First-principles data

formula; space group; system; lab value; functional; remark; theoretical band-gap energy [eV]
K3Ta2BiO9; P-3m1; +2.25% biaxial strain in the (0001) plane; -; hybrid DFT (HSE06); -; 2.75
orthorhombic SrSnO3; Pnma; -; optical gap 3.88 eV (298 K, direct allowed transition, undoped, UV-visible absorption); DD-r2SCANH with spin-orbit coupling; -; 4.85
Cd3GaS4Cl; I-4; -; -; hybrid DFT (HSE06); -; 2.32
Ce3Tb5N8; #166; -; -; DFT (r2SCAN); 4f levels left out; 0.00
KAuS3; #15; -; -; hybrid DFT (HSE06); -; 2.73
wurtzite cadmium(II) telluride; -; uniaxial ε_[0001] = +1%, ε_⊥ = 0; CdTe (P63mc): band gap 1.47 eV (film, UV-Vis absorption); hybrid DFT (HSE06); -; 1.48
Ag4SiGeS6; P1; -2% uniaxial strain along [100]; -; hybrid DFT (HSE06); -; 2.11
ZnCrSnF6; #9; -; -; hybrid DFT (HSE06); -; 3.86